Crystal & Space group & System & Functional & Remark & Result & experiment \\
\hline
InPt₅Te & P4/mmm & - & r2SCAN meta-GGA & - & n(Te 5s) per atom summed over filled states 1.8; occupied Te 5s band center relative to the Fermi level -13.22 eV; n(Te 5p) per atom summed over filled states 3.9; occupied Te 5p band center relative to the Fermi level -5.73 eV & - \\
InMnZnS₄ & Imma & 600 K & r2SCAN meta-GGA & - & frequency below which phonons contribute 50% of κL 39 cm^-1; frequency below which phonons contribute 90% of κL 129 cm^-1 & - \\
delta-YH₂ & Fm3̄m & - & revPBE & - & mean atomic volume 12 Å³ per atom & volume 11.71 Å³/atom (diffraction) \\
GaScSr₂S₅ & Cmc2₁ & V_{Sc}, growth conditions most conducive to defect formation & r2SCAN with HSE06 band edges & further charges may be stable & defect formation energy E^f for a mid-gap Fermi level 1.59 eV & - \\
RbNaTeBr6 & P312 & - & r2SCAN+rVV10 & - & nearest-neighbour Te–Br distance 2.72 angstrom; nearest-neighbour Na–Br distance 2.91 angstrom; nearest-neighbour Rb–Br distance 3.37 angstrom & - \\
Mn₈Nb₃Zr & Cm & - & r2SCAN meta-GGA & - & elastic constant C44 83.1 GPa; elastic constant C55 91.2 GPa; elastic constant C66 91.5 GPa; elastic constant C15 7.2 GPa; elastic constant C25 -2.7 GPa; elastic constant C35 2.6 GPa & - \\
melt-quenched amorphous Si:H (19 at.% H, mass density 2.291 g cm⁻³) & - & - & r2SCAN+rVV10 & a learned potential made the glass; this method failed its lab check; its conductivities tend to be low & thermal conductivity at 100 K from Allen-Feldman theory 0.389 W/m-K; thermal conductivity at 150 K from Allen-Feldman theory 0.502 W/m-K; thermal conductivity at 200 K from Allen-Feldman theory 0.569 W/m-K; thermal conductivity at 250 K from Allen-Feldman theory 0.610 W/m-K; thermal conductivity at 400 K from Allen-Feldman theory 0.666 W/m-K; thermal conductivity at 500 K from Allen-Feldman theory 0.682 W/m-K & - \\
SrAs₂ & P2₁/c & - & r2SCAN+rVV10 & - & net magnetization 0.0 μ_B/atom & - \\
AlV₇Ti₄ & P3̄m1 & u: 4.0, double counting: fixed, bands: pbesol, kelvin: 600 & PBEsol+DMFT at 600 K with U = 4 eV and a fixed double counting, paramagnetic & - & Eg (DMFT, paramagnetic) 0.0 eV; DMFT mass renormalization 1.76; DMFT Sommerfeld coefficient Cel/T per formula unit 104.8 mJ/(mol K²); largest long-lived local moment along one axis in paramagnetic DMFT 1.35 Bohr magnetons; largest single-axis instantaneous local moment from dynamical mean-field theory 2.32 Bohr magnetons & - \\
CrSbSe₄ & C2/m & - & r2SCAN+rVV10 & - & rms displacement of Se along the a axis at 298 K 0.101 angstrom; √⟨u_b²⟩ of Se at 298 K 0.094 angstrom; √⟨u_c²⟩ of Se at 298 K 0.094 angstrom & - \\
Cu2HgSiTe3Se & Cm & holes & r2SCAN with spin–orbit coupling & The undoped crystal's own electrons and holes change the coefficient by 10 μV/K or more up to 10¹⁸ per cm³ at 300 K, up to 10¹⁹ at 600 K and up to 10²⁰ at 900 K, and the second set's often at heavier doping and lower temperature too. Those values, of which some even have their sign reversed, hang on the gap, and on giving electrons and holes the same relaxation time. r2SCAN usually makes a gap too narrow. HSE06 gives these bands a gap of 0.59 eV & maximum PF/τ at room temperature with a Seebeck coefficient of at least 100 μV/K in magnitude 4.2 ×10¹⁰ W/(m K² s); maximum PF/τ at 600 K with a Seebeck coefficient of at least 100 μV/K in magnitude 21 ×10¹⁰ W/(m K² s) & - \\
MnNiAs4 & P2/m & - & r2SCAN meta-GGA & - & Mn 3d projected DOS at the Fermi level (states/eV per Mn atom) 0.60; Ni 3d projected DOS at the Fermi level (states/eV per Ni atom) 0.42; As 4s projected DOS at the Fermi level (states/eV per As atom) 0.036; As 4p projected DOS at the Fermi level (states/eV per As atom) 0.24 & - \\
Al₂Ag₂TeS₃ & C2 & V_{Al}, growth conditions most conducive to defect formation & r2SCAN with HSE06 band edges & - & defect formation energy at the valence band maximum (q = -3) 7.34 eV & - \\
Sr₂ZnO₆H₆ & P2₁/c & CB electrons & HSE06 with spin–orbit coupling & - & Seebeck coefficient α for a doping density of 1e+18/cm³ at 900 K -521 μV/K; Seebeck coefficient α for a doping density of 1e+19/cm³ at 900 K -324 μV/K; Seebeck coefficient α for a doping density of 1e+20/cm³ at 900 K -145 μV/K & - \\
SnCu₃ & Cmcm & - & r2SCAN meta-GGA & - & first moment of the normalized copper partial phonon density of states 134 cm^-1; first moment of the normalized tin partial phonon density of states 127 cm^-1 & - \\
Li2In2Se3Te & C2 & - & DFT (PBEsol) & - & frequency of the lowest Γ-point optical mode (negative values denote imaginary frequencies) 51.66 cm^-1; average high-frequency dielectric constant 6.503; directionally averaged long-wavelength refractive index 2.550 & - \\
Cu3N & Pm-3m & N vacancy & HSE06 hybrid DFT & - & transition level ε(0/1+) measured from the VBM 0.85 eV; transition level ε(0/1+) measured down from the CBM 0.02 eV & - \\
famatinite (Cu₃SbS₄) & - & under biaxial strain of +1.6% in the (100) plane & DFT (PBEsol) & - & calculated energy band gap 0.0 eV & unstrained Cu3SbS4 (famatinite, I-42m): band gap 0.74 eV (298 K) \\
Au₄Pd₂Cu₃Te₁₂ & P3̄1m & - & vdW-DF-cx & - & ρ_calc 9.25 g/cm^3; formation energy with respect to competing phases 69 meV per atom; DOS at the Fermi level 0.48 per eV per atom & - \\
Ga₂BaI₆ & R3 & - & r2SCAN+rVV10 & - & formation energy -1.0 eV per atom & - \\
AgMgSr₂ & P4mm & - & HSE06 hybrid DFT & - & density of electronic states g(E) within roughly 0.2 eV on either side of the Fermi level 0.318 states/eV per atom; Fermi-surface average of vF 6.086 10⁵ m/s; Hill shear modulus 13.00 GPa; E_VRH 32.62 GPa; elastic constant C11 39.11 GPa; elastic constant C12 11.93 GPa & - \\
Cu₃YBa₂O₆F & Pmmm & - & r2SCAN meta-GGA & - & formation energy -2.2 eV per atom & - \\
Sn₂Pd₂TaSc & Pmn2₁ & - & r2SCAN shifted to the HSE06 gap & - & refractive index for 589 nm light polarised parallel to the a-axis 5.64; n (E ∥ b, λ = 589 nm) 5.50; refractive index nc at 589 nm 5.46 & - \\
Mn₂PO₄F & C2/c & - & r2SCAN+U & - & nearest-neighbour P–O distance 1.54 angstrom; nearest-neighbour Mn–F distance 2.12 angstrom; nearest-neighbour Mn–O distance 2.12 angstrom & - \\